Calculated properties

formula; space group; system; method; remark; result; experiment
rock-salt tin selenide; Fm-3m, cubic; -; r2SCAN+rVV10; without spin-orbit coupling; theoretical energy gap 0.0 eV; SnSe (Pnma): band gap = 0.88 eV (polycrystal, 95% dense, UV-Vis-NIR reflectance)
In2AlN3; Cmc2_1, orthorhombic; neutral vacant nitrogen site (Va_N), Wyck. 8b, frac. coords. 0.15 0.18 0.6, N-rich environment; r²SCAN; -; formation energy E_f 1.9 eV; -
LaCoZn2; Cmcm; -; r²SCAN; -; "elastic stiffness constant C11 113 GPa; elastic stiffness constant C12 44.1 GPa; elastic stiffness constant C13 83.8 GPa; elastic stiffness constant C22 103 GPa; elastic stiffness constant C23 48.6 GPa; elastic stiffness constant C33 105 GPa"; -
NiSnSe; Pca2_1, orthorhombic; -; r²SCAN; -; ρλ product along the least favorable axis 180 ×10⁻¹⁶ Ω m²; -
non-crystalline hafnium titanium tantalum zirconium oxide (Hf0.54Ti0.22Ta0.13Zr0.11O2.065); -; -; r2SCAN+rVV10; a learned potential made the glass; "Cahill-Pohl lower limit to the thermal conductivity at room temperature 0.96 W/(m·K); Cahill-Pohl minimum thermal conductivity at high temperature 1.1 W/(m·K); P-wave velocity VP 5.03 km/s; transverse sound velocity 2.59 km/s"; -
SrEu2SbI3; P4/mmm, tetragonal; 121Sb Mössbauer spectrum; r2SCAN+rVV10; -; "Sb isomer shift δ (vs. InSb) 1.50 mm/s; quadrupolar coupling constant at the Sb nucleus -0.08 mm/s; zz component of the Sb electric-field-gradient tensor in its principal axis system 0.187 ×10²¹ V/m²; (Vxx − Vyy)/Vzz at the Sb site 0.00"; -
AgSbSeS; Pnma; -; r2SCAN+D4; -; "G-modulus 10 GPa; E-modulus 28 GPa"; -
BaZnBe2(BO3)2F2; P-3; at 600 K; r²SCAN; -; "median group velocity of heat-carrying phonons along the direction of highest thermal conductivity 2.4 km/s; median phonon lifetime (heat-carrying modes, κ_max direction) 1.4 ps"; -
Cs2Li14Pb3O14; Immm, orthorhombic; -; r²SCAN; -; "√⟨u_a²⟩ of Pb at 298 K 0.063 angstrom; u_rms(Pb) along b at 298 K 0.069 angstrom; u_rms of Pb along c at 298 K 0.063 angstrom; √⟨u_a²⟩ of O at 298 K 0.081 angstrom; u_rms(O) along b at 298 K 0.089 angstrom; u_rms of O along c at 298 K 0.089 angstrom"; -
Zn6Te5S; Cm; +2% biaxial strain in the (001) plane; r2SCAN+D3(BJ); -; "unit-cell parameter a 7.431 angstrom; length of lattice vector b 12.87 angstrom; c 7.329 angstrom; crystal density 5.349 g/cc; mean nearest-neighbor separation 2.544 angstrom; minimum distance from Te to its nearest neighbors 2.628 angstrom"; -
VFeNiPt; I-4m2, tetragonal; -; r²SCAN; -; "PDOS(EF) of vanadium 3d orbitals per eV per atom of V 0.98; PDOS(EF) of iron 3d orbitals per eV per atom of Fe 0.69; PDOS(EF) of nickel 3d orbitals per eV per atom of Ni 0.66; PDOS(EF) of platinum 5d orbitals per eV per atom of Pt 0.34"; -
WSnS2Se2; R3m, rhombohedral; at p = 4.5 GPa; r2SCAN+D3(BJ); -; near-Fermi-level density of states (DOS, window half-width ≈ 0.2 eV) 0.126 states/eV per atom; -
AlGeP; P3m1, trigonal; substitutional sulfur impurity at the phosphorus site (S_P), on the 1b lattice site, (x, y, z) = (1/3, 2/3, 0.08); r2SCAN with HSE06 band edges; further charges may be stable; "(0/+) charge transition level above the VBM 1.25 eV; (0/+) charge transition level below the CBM 0.04 eV"; -
Fe4Co8GaSi3; R-3m, rhombohedral; -; r²SCAN; -; "average Bader volume per Fe atom 10.0 Å3; average Bader volume per Co atom 11.3 Å3; average Bader volume per Ga atom 11.5 Å3; average Bader volume per Si atom 11.9 Å3"; -
A15 V3Ge; Pm-3n, cubic; vanadium diffusion via vacancies, path: the easiest that leads in all three directions; r2SCAN on a learned potential's paths; -; 3D migration barrier 1.83 eV; -
Ca2CoSbO6(010); P2_1/c, monoclinic; terminated by 2 O, with Ca beneath; r2SCAN+U; -; "occupied surface-state energy referenced to the valence band top 0.47 eV; tensile surface stress τ averaged over in-plane directions 0.2 N/m"; -
Ga2TeSe2; Cc, monoclinic; -; r²SCAN; -; magnetization M 0.0 Bohr magnetons per atom; -
La3Pd2Al9; Immm, orthorhombic; -; r²SCAN; -; "interband ε2 at 3 eV 13; interband ε2 at 5 eV 8.9"; -
Ti3In; Pm-3m, cubic; -; r²SCAN; -; "spontaneous magnetization 0.72 T; spin polarization at the Fermi level 27 %"; -
In2Se2S; C2/m, monoclinic; holes; r2SCAN+SOC; -; "S at carrier concentration 1e+18 cm⁻³ and T = 300 K 658 μV K⁻¹; S at carrier concentration 1e+19 cm⁻³ and T = 300 K 460 μV K⁻¹; S at carrier concentration 1e+20 cm⁻³ and T = 300 K 264 μV K⁻¹; S at carrier concentration 1e+21 cm⁻³ and T = 300 K 81 μV K⁻¹"; -
Dy2MoO6; C2/c; -; r²SCAN; -; "average Bader charge of Dy 2.24 e; average Bader charge of Mo 2.81 e; average Bader charge of O -1.21 e"; -
LiGe2N3; Cmc2_1, orthorhombic; -; r²SCAN; -; "Frohlich parameter (hole) 1.9; electron polaron coupling constant α 0.67"; -
ScPdGe; P-62m, hexagonal; -; r²SCAN; -; "G-modulus 61 GPa; E-modulus 159 GPa"; -
CuMgP4O12; C2/c, monoclinic; calculated at 300 K; r²SCAN; -; "50% thermal conductivity accumulation frequency 60 cm⁻¹; 90% thermal conductivity accumulation frequency 247 cm⁻¹"; -
HfMn6Sn6; P6/mmm, hexagonal; dilute Se solute; r²SCAN; "it replaces Sn; with a chemical potential of 0.0 eV for the replaced atom"; solution energy referenced to the solute's elemental chemical potential -0.78 eV; -
K5Cu3O4; P-1, triclinic; -; r2SCAN+U; -; "crystal density 2.93 g/cc; ΔE vs. competing phases 28 meV/atom"; -
FeNi3(213); I4/mmm, tetragonal; -; r²SCAN; -; work function φ 4.5 eV; -
GdBi2O4Cl(001); P4/mmm, tetragonal; terminated by a half layer of Cl, with Bi beneath, from the bulk band edges; r²SCAN; -; surface electron affinity 5.2 eV; -
α-NaAlO2; R-3m; -; r²SCAN; -; "Al quadrupolar coupling magnitude 2.86 MHz; highest NQR transition frequency for Al 0.858 MHz; zz component of the O electric-field-gradient tensor in its principal axis system -1.49 ×10²¹ V/m²; (Vxx − Vyy)/Vzz at the O site 0.00; O quadrupolar coupling magnitude 0.920 MHz; highest NQR transition frequency for O 0.276 MHz"; -
Pd2AuIn4; R-3m, rhombohedral; -; r²SCAN; -; "G-modulus 13.9 GPa; E-modulus 39.6 GPa; Poisson's ratio 0.43; crystal density 9.55 g/cc; incompressibility K 87.8 GPa; universal anisotropic index 9.2"; -
amorphous Si77Ca23 oxynitride with 18% N; -; -; r2SCAN+rVV10; a learned potential made the glass; volumetric mass density 2.64 g/cc; -
PbV2O6; C2/m; holes; HSE06+SOC; -; "S at carrier concentration 1e+18 cm⁻³ and T = 900 K 800 μV K⁻¹; S at carrier concentration 1e+19 cm⁻³ and T = 900 K 602 μV K⁻¹; S at carrier concentration 1e+20 cm⁻³ and T = 900 K 403 μV K⁻¹; S at carrier concentration 1e+21 cm⁻³ and T = 900 K 204 μV K⁻¹"; -